First-principles data

crystal & symmetry & case & observed & functional & result \\
\hline
cadmium diarsenide & #98 & lead substituting for arsenic (Pb_As), site fraction 1/16 & - & r2SCAN meta-GGA & lattice constant a 8.122 Å; lattice constant c 4.719 Å; mean distance from the doped site to its 4 nearest neighbours 2.899 Å; change in volume per atom 1.907 % \\
Ge2NbTaZr2 & #71 & -1.2% isotropic strain within the (001) plane & - & r2SCAN meta-GGA & lattice constant a 3.800 Å; lattice constant b 3.845 Å; lattice constant c 15.02 Å; density 9.100 g/cm³; mean distance to the nearest neighbour 2.752 Å; shortest distance from Zr to its first shell of neighbours 2.781 Å \\
D019 yttrium trialuminide & - & - & a = 6.276, c = 4.582 Å (Ni3Sn type, single crystal, X-ray diffraction) & revTPSS & lattice constant a 6.257 Å; lattice constant c 4.555 Å \\
NbV4Rh5 & P4/mmm & - & - & r2SCAN meta-GGA & lattice constant a 2.750 Å; lattice constant c 18.35 Å; density 9.705 g/cm³; mean distance to the nearest neighbour 2.640 Å; shortest distance from Nb to its first shell of neighbours 2.750 Å; longest distance from Nb to its first shell of neighbours 2.822 Å \\
MoW2 & #63 & - & - & r2SCAN meta-GGA & lattice constant a 3.169 Å; lattice constant b 13.44 Å; lattice constant c 4.474 Å; density 16.16 g/cm³; mean distance to the nearest neighbour 2.741 Å; shortest distance between two atoms 2.741 Å \\
Ag2KS4Sb & #121 & - & a = 6.886, c = 8.438 Å (crystal structure determination) & rVV10 & lattice constant a 6.936 Å; lattice constant c 8.557 Å \\
Ba(IO3)2·H2O & C2/c & - & b = 7.981 Å (single crystal, 295 K, single-crystal X-ray diffraction, on the paper's own axes) & PBE0 & lattice constant a 13.397 Å; lattice constant b 8.153 Å; lattice constant c 9.002 Å; cell angle β 131.47 degrees \\
Ta4AlC3 & P63/mmc & - & a = 3.09, c = 23.7 Å (β) & r2SCANh & lattice constant a 3.081 Å; lattice constant c 24.592 Å \\